Calculated properties

Ta$_2$MnCo$_3$Ir$_2$ in Fmmm was studied in DFT (r2SCAN), where its density equals 15.09 g/cm³, its cohesive energy equals 6.26 eV/atom and its states at Fermi level equals 0.59 per eV per atom.
SiAsH in P3m1 was studied in a calculation of effective masses (r2SCAN on HSE06+D3's structure, without spin-orbit coupling), where its hole mass in the lightest direction equals 0.30 mₑ, its hole mass in the heaviest direction equals 1.56 mₑ, its holes' distance to the next band at their edge equals 0.24 eV, its electrons' least distance to the next band, among the states near their edge equals 1.24 eV and its holes' least distance to the next band, among the states near their edge equals 0.15 eV.
Within r2SCAN+D4, LiBiSeS in Cmc2$_1$ is found to have a net magnetic moment of 0.00 μB/atom.
WMoGeSi in P3m1 was studied in PBE+SOC, where its formation energy equals -0.05 eV/atom.
ordered In$_{0.5}$Al$_{0.5}$P in P3m1 was studied in DFT-PBEsol, where its static dielectric constant equals 11.8.
Rh3InPb2 in P6/mmm was studied in r2SCAN+rVV10, where its volume equals 20.3 Å³/atom.
Experimentally, unstrained CdSe (P63mc) has a thermal conductivity of 7.2 W/(m K) (polycrystal, 295 K, less the electrons' part, laser flash). Experimentally, unstrained CdSe (hexagonal, P63mc) has a thermal conductivity of 6.9 W/(m K) (single crystal, along c). Experimentally, unstrained CdSe (hexagonal, point group 6mm, P63mc) has a thermal conductivity of 6.2 W/(m K) (single crystal, in the basal plane, 293 K). wurtzite cadmium selenide (-1% biaxial strain in the (0001) plane) was studied in DFT-PBEsol, where its lowest optical phonon at the zone centre (negative if imaginary) equals 31.78 cm⁻¹, its mean lattice thermal conductivity at 300 K equals 6.836 W/(m K), its lattice thermal conductivity across the c axis at 300 K equals 6.334 W/(m K), its lattice thermal conductivity along the c axis at 300 K equals 7.838 W/(m K) and its mean lattice thermal conductivity at 300 K with a single isotope of each element equals 7.021 W/(m K).
Experiment gives unstrained LaS (Fm-3m) a resistivity of 25 μΩ cm (295 K). rock-salt lanthanum monosulfide (-0.8% biaxial strain in the (001) plane) was studied in DFT (r2SCAN), where its phonon-limited resistivity at 300 K equals 17.2 μΩ cm.
RuSi4P4 in Cc was studied in DFT (r2SCAN), where its formation energy equals -0.36 eV/atom.
K3WO3F3 in I4mm was studied in r2SCAN+rVV10, where its net magnetic moment equals 0.00 μB/atom.
Tl2Mn3F12 in R-3m was studied in r2SCAN+U, where its density equals 5.19 g/cm³ and its energy above competing phases equals 32 meV/atom.
Within DFT-PBE, hR24-tungsten triboride is found to have a net magnetic moment of 0.00 μB/atom.
Within DFT (r2SCAN), LiScTiO4 in Pmc21 is found to have a volume of 10.7 Å³/atom.
Within PET-MAD-S 1.6 (machine-learned potential), TiWN in P4/nmm is found to have a shear modulus (Hill average) of 101.1 GPa, a Young's modulus (Hill average) of 262.6 GPa, an elastic constant C11 of 378.7 GPa, an elastic constant C12 of 238.8 GPa, an elastic constant C13 of 148.1 GPa and an elastic constant C33 of 237.5 GPa.
As measured, KZnF3 (Pm-3m) has a highest zone-centre phonon of 408 cm⁻¹ (at room temperature, by infrared reflectivity, on a single crystal). Within r2SCAN+rVV10, perovskite potassium trifluorozincate in Pm$\bar{3}$m (remark: without LO-TO splitting) is found to have a highest zone-center phonon frequency of 441 cm-1.
When ZnSe (F-43m) is measured, the Poisson's ratio is 0.28 (sphalerite, CVD material), the longitudinal speed of sound is 4.27 km/s (298 K), the transverse speed of sound is 2.46 km/s and the Debye temperature is 276 K. Within DFT (LDA), zinc-blende ZnSe in F-43m is found to have a Poisson's ratio (Hill average) of 0.313, a longitudinal speed of sound in a polycrystal of 4.521 km/s, a transverse speed of sound in a polycrystal of 2.359 km/s and an elastic Debye temperature of 282.3 K.
Within SevenNet-0 (machine-learned potential), BaPb$_3$Al$_2$Bi$_2$O$_{12}$ in I4mm is found to have a lowest optical phonon at the zone centre (negative if imaginary) of -134.1 cm⁻¹.
Within r2SCAN linear response, Monte Carlo, VSiO$_3$ in R$\bar{3}$ is found to have a Néel temperature by linear response of 627 K.
In experiments on bulk InSe (rhombohedral, R3m), the smallest direct gap is 1.35 eV. Within HSE03, an isolated sheet of indium monoselenide (InSe) in R3m (3 layers) is found to have a calculated smallest direct gap of 1.412 eV.
C$_5$H$_6$S$_2$Cl$_2$ in P2$_1$/m was studied in r2SCAN+D4, where its formation energy equals -0.14 eV/atom.
Rb$_2$NbF$_6$ in P$\bar{3}$m1 was studied in DFT (r2SCAN), where its bulk modulus equals 30 GPa.
In the lab, AlAs (F-43m) at ambient pressure shows an electron mass of 0.71 m_e (low temperature). Within DFT (LDA), aluminum arsenide (AlAs) (at 4 GPa) is found to have a mean electron effective mass of 0.30 m_e.
Within DFT (r2SCAN), LaLuS$_3$ in Cmcm is found to have a volume of 23.6 Å³/atom.
Within DFT-PBEsol, InGaO$_3$ II is found to have a lowest optical phonon at the zone centre (negative if imaginary) of 82.20 cm⁻¹, a mean lattice thermal conductivity at 300 K of 21.25 W/(m K), a lattice thermal conductivity across the c axis at 300 K of 21.85 W/(m K), a lattice thermal conductivity along the c axis at 300 K of 20.06 W/(m K) and a mean lattice thermal conductivity at 300 K with a single isotope of each element of 21.34 W/(m K).
A substitutional bromine impurity at the sulfur site (Br$_{\mathrm{S}}$) (site 4 of 4) in Cd$_2$Zn$_3$S$_4$Se in Cm (1 in 12) was studied in PBE+D3(BJ), where its calculated widest gap near the Fermi level equals 0.483 eV and its calculated gap between filled and empty levels equals 0.000 eV.
LiSbSi$_2$O$_6$ in C2/c was studied in DFT (r2SCAN), where its density equals 3.67 g/cm³, its energy above competing phases equals 25 meV/atom and its cohesive energy equals 5.56 eV/atom.
LiSbS$_2$ in Fdd2 was studied in r2SCAN+rVV10, where its energy above competing phases equals 15 meV/atom.
As measured, InAs (P63mc) has a = 4.274 Å (wurtzite). As measured, InAs (F-43m) has a density of 5.66 g/cm³ (300 K). Within DFT-PBEsol, wurtzite indium(III) arsenide is found to have a density of 5.580 g/cm³, a mean distance to the nearest neighbour of 2.635 Å, a lattice constant a of 4.297 Å, a lattice constant c of 7.062 Å and a mean distance from the As site to its 4 nearest neighbours of 2.637 Å.
Within phonons alone in r2SCAN, at 300 K, Pd$_4$Cu$_3$In in P4/mmm is found to have a mean free path of electrons at 300 K in r2SCAN of 40.4 nm.
When unstrained Au (Fm-3m) is measured, the plasma energy is 8.83 eV (optical constants). gold (Au) (+3% biaxial strain in the (110) plane, other dimensions held) was studied in DFT (r2SCAN), where its density of states within about 0.2 eV of the Fermi level equals 0.279 states/eV per atom, its mean Fermi velocity equals 14.06 10⁵ m/s, its Drude plasma energy (mean over directions) equals 8.898 eV, its resistivity times mean free path, ρλ (mean over directions) equals 8.839 10⁻¹⁶ Ω m² and its mean in-plane stress, positive in tension equals 7.705 GPa.
Within DFT (r2SCAN), LiCa$_4$Ge$_2$Si in I4/mcm is found to have a volume of 25.9 Å³/atom.
When BaSi2 (P-3m1) is measured, the density is 4.26 g/cm³ (high-pressure form, EuGe2 type). Within DFT (r2SCAN), trigonal barium disilicide is found to have a density of 4.20 g/cm³, a cohesive energy of 4.22 eV/atom and a states at Fermi level of 0.28 per eV per atom.